Simulation summary

| compound | symmetry | system | functional | remark | highest phonon wavenumber at q = 0 (without LO–TO splitting) [cm^-1] | observed |
|---|---|---|---|---|---|---|
| PdAl₆Ge₂ | P6̄2m | - | DFT-PBEsol | without LO-TO splitting | 318 | - |
| LaH₂I | R3̄m | +3% shear, axes [112̄0] and [11̄00] | PET-MAD-S 1.6+D3(BJ) (machine-learned potential) | without LO-TO splitting | 1037 | - |
| Li₃(N₂H₄)(BH₄)₃ | P2₁ | - | DFT (r2SCAN) | has imaginary modes; without LO-TO splitting | 3491 | - |
| GaBF₄ | I4̄2m | - | DFT (r2SCAN) | has imaginary modes; without LO-TO splitting | 1025 | - |
| BST 50/50 | P4mm | biaxially strained by +0.8% in the (001) plane | DFT-PBEsol | without LO-TO splitting | 747 | - |
| AgInTe2 | I-42d | +0.75% uniaxial strain along [110] | DFT (r2SCAN) | without LO-TO splitting | 163 | unstrained AgInTe2 (I-42d): highest zone-centre phonon 168 cm⁻¹ (far-infrared reflectivity) |
| CsKBi₂O₄ | C2 | - | SevenNet-0 (machine-learned potential) | without LO-TO splitting | 543 | - |
| LaCu3Ru4O12 | Im-3 | - | DFT (r2SCAN) | without LO-TO splitting | 587 | - |
| Hf₂PdAu₃ | P4mm | - | DFT-PBEsol | without LO-TO splitting | 168 | - |
| MgInAlO₄ | Imma | - | DFT (r2SCAN) | without LO-TO splitting | 670 | - |
| LaGa₆AlN₈ | P4̄2m | - | DFT (r2SCAN) | without LO-TO splitting | 735 | - |
| CaPdO₃ | C2/m | - | vdW-DF | without LO-TO splitting | 589 | - |